Measurements on YCrO3 (orthorhombically distorted perovskite, Pnma, Z = 4, single crystal, Pbnm setting, X-ray diffraction) yield a unit cell volume of 218.3 Å³. By experiment, one obtains for AlVCo2 (Fm-3m, 16 atoms per cell) a unit cell volume of 192.1 Å³. Measurements on C7H4Se (Pbca, Z = 8, 293 K, diffraction) yield a unit cell volume of 1147 Å³. By experiment, one obtains for P4S3 (Pnma, 56 atoms per cell, diffraction) a unit cell volume of 1360 Å³. By experiment, one obtains for GeS2 (Fdd2, Z = 24, diffraction) a unit cell volume of 1787 Å³. By experiment, one obtains for HfTe2Cl12 (R-3c, hexagonal axes, Z = 18, diffraction) a unit cell volume of 7848 Å³. By experiment, one obtains for TiO2 (rutile, P42/mnm, 6 atoms per cell) a unit cell volume of 62.05 Å³. Measurements on ErCo2B2C (I4/mmm, Z = 2, 298 K) yield a unit cell volume of 128.6 Å³. By experiment, one obtains for NiH16C12S8O2 (P-1, 39 atoms per cell, 150 K, diffraction) a unit cell volume of 481.8 Å³. By experiment, one obtains for H6C6SN2 (P21/c, 60 atoms per cell, 300 K, diffraction) a unit cell volume of 669.9 Å³. Measurements on Bi (A7, R-3m, 6 atoms per cell, hexagonal axes) yield a unit cell volume of 210.4 Å³. Measurements on Ba2MgP2O8 (P21/c, Z = 4, 293 K, diffraction) yield a unit cell volume of 755.2 Å³.